First-principles data

We ran MACE-MPA-0 (machine-learned potential) on monoclinic Ge$_{2}$HgPb$_{3}$Te$_{6}$ (space group C2/m, No. 12) and found that its formation energy is -0.23 eV/atom.

We ran DFT-HSE06 on NiZnAl (space group Imma) and found that its formation energy is -0.34 eV/atom.

When tetragonal Al$_{2}$SeSi (space group I-42d, No. 122) is calculated with HSE06 + spin-orbit coupling, the undoped conductivity over relaxation time (900 K) is 0.00023 ×10¹⁸ per Ω m s.

When La3Zn2Si2 (space group C2/m) is calculated with DFT-r2SCAN, the nearest neighbours (Si–Si) is 2.45 Å, the nearest neighbours (Zn–Si) is 2.50 Å and the nearest neighbours (La–Zn) is 3.14 Å.

When ScHfAl6 (space group P4/mmm) is calculated with DFT-r2SCAN, the states at the Fermi level is 0.28 per eV per atom.

When the hexagonal BN(0001)/CuAlS$_{2}$(101) interface is calculated with r2SCAN+rVV10, the work of separation is 0.261 J/m², the shortest distance across is 3.13 Å and the interface dipole is -0.253 eV.

When the HfN(100)/BeS(100) interface is calculated with r2SCAN+rVV10 (remark: this method failed a lab check: work of separation), the work of separation is 1.49 J/m².

We ran DFT-r2SCAN on hexagonal zirconium aluminum carbide (Zr$_{4}$Al$_{3}$C$_{6}$) (space group P6$_{3}$/mmc, No. 194) and found that its shear modulus is 167 GPa, its Young's modulus is 396 GPa, its Poisson ratio is 0.18, its density is 5.36 g/cm³, its hydrostatic bulk modulus is 208 GPa and its universal anisotropy index is 0.03.

When cubic platinum tin germanide (PtSnGe) (space group F-43m, No. 216) is calculated with DFT-r2SCAN, the colour CIELAB (L*) is 78, the colour CIELAB (a*) is 0.00, the colour CIELAB (b*) is -5 and the colour CIELAB (C*) is 5.

When trigonal ordered Zr$_{1.5}$Ti$_{0.5}$CSn (space group P3m1, No. 156) (+3.6% uniaxial strain along [11-20]) is calculated with PET-OMAD-S (machine-learned potential), the energy relative to the unstrained cell is 11.69 meV/atom and the uniaxial stress, positive in tension is 6.111 GPa.

We ran r2SCAN+rVV10 with HSE06 band edges on the cadmium self-interstitial (Cd$_{\mathrm{i}}$) in cubic cadmium beryllium telluride (Cd$_{3}$BeTe$_{4}$) (space group P-43m, No. 215) (in the growth that favours it most) and found that its formation energy with Fermi level at valence band top (charge +2) is -0.09 eV, its formation energy with Fermi level at valence band top (charge +1) is 0.88 eV, its formation energy with Fermi level at valence band top (charge 0) is 1.92 eV, its formation energy with Fermi level at valence band top (charge -1) is 4.28 eV and its formation energy with Fermi level at valence band top (charge -2) is 6.68 eV.

We ran r2SCAN+rVV10 on trigonal rubidium copper gallium bromide (RbCuGa$_{2}$Br$_{8}$) (space group P-3, No. 147) and found that its mean Bader charge (Rb) is 0.88 e, its mean Bader charge (Cu) is 0.62 e, its mean Bader charge (Ga) is 1.38 e and its mean Bader charge (Br) is -0.53 e.

In experiments on EuNbO4 (C2/c), the optical gap is 4.73 eV (from a fit that allows for excitons, at an unstated temperature, by diffuse reflectance, on a powder). We ran DFT-HSE06 on tetragonal europium niobium oxide (EuNbO$_{4}$) (space group I4$_{1}$/a, No. 88) and found that its calculated band gap is 3.37 eV.

When Sr6AsN (space group C2/m) (-2% uniaxial strain along [100]) is calculated with CHGNet 0.3.0 (machine-learned potential), the volume is 40.4 Å³/atom.

We ran r2SCAN+D4 on a 2D sheet of monoclinic copper fluoride (CuF$_{3}$) (space group C2/m, No. 12) (2 layers) and found that its largest spin moment on one atom is 1.204 μB.

We ran r2SCAN shifted to the HSE06 gap on SrAgAsO4 (space group Cmcm) and found that its onset of direct absorption at 1 per μm is 4.27 eV, its calculated onset above band gap is 1.15 eV, its onset of direct absorption at 10 per μm is 5.33 eV, its direct absorption at 589 nm is 0.00 per μm and its efficiency of an ideal solar cell 0.5 μm thick by direct absorption is 0.0 %.

We ran r2SCAN + spin-orbit coupling on electron carriers in monoclinic Cu$_{2}$MgS$_{3}$SeSi (space group Cm, No. 8) and found that its Seebeck coefficient at 300 K (doping 1e+18 per cm³) is -322 μV/K, its Seebeck coefficient at 300 K (doping 1e+19 per cm³) is -143 μV/K, its Seebeck coefficient at 300 K (doping 1e+20 per cm³) is -42 μV/K and its Seebeck coefficient at 300 K (doping 1e+21 per cm³) is -56 μV/K.

When tetragonal lanthanum nickel sulfide (La$_{3}$Ni$_{2}$S$_{6}$) (space group I4/mmm, No. 139) (+1.2% biaxial strain in the (001) plane) is calculated with r2SCAN+rVV10+SOC, the calculated band gap is 0.00 eV.

When rhombohedral samarium molybdenum selenide (SmMo$_{6}$Se$_{8}$) (space group R-3, No. 148) is calculated with DFT-r2SCAN, the interband ε2 (3 eV) is 13 and the interband ε2 (5 eV) is 13.

We ran DFT-r2SCAN on orthorhombic intermetallic YZnAl (space group Ima2, No. 46) and found that its plasma frequency is 3.47 eV, its rms Fermi velocity is 4.63 ×10⁵ m/s, its resistivity times mean free path is 19.9 ×10⁻¹⁶ Ω m², its lowest plasma frequency is 3.17 eV, its highest plasma frequency is 3.84 eV and its resistivity times mean free path along best axis is 16.9 ×10⁻¹⁶ Ω m².

We ran DFT-r2SCAN on IrGaAl (space group Pnma) and found that its electrons per atom (filled shells, Al 3p) is 2.0 and its band centre from the Fermi level (filled shells, Al 3p) is -4.41 eV.

When orthorhombic As$_{4}$Cd$_{2}$Ge (space group Pnma, No. 62) is calculated with DFT-r2SCAN, the mean Bader charge (Cd) is 0.58 e, the mean Bader charge (Ge) is 0.47 e and the mean Bader charge (As) is -0.41 e.

We ran r2SCAN + spin-orbit coupling on valence-band holes in orthorhombic strontium tin selenide (Sr$_{2}$SnSe$_{3}$) (space group Immm, No. 71) and found that its highest power factor over relaxation time (300 K) is 43 ×10¹⁰ W/(m K² s), its highest power factor over relaxation time (600 K) is 72 ×10¹⁰ W/(m K² s) and its highest power factor over relaxation time (900 K) is 82 ×10¹⁰ W/(m K² s).

When rhombohedral As$_{4}$Ge (space group R-3m, No. 166) is calculated with vdW-DF3-opt2, the density is 6.20 g/cm³, the energy above competing phases is 132 meV/atom and the states at Fermi level is 0.47 per eV per atom.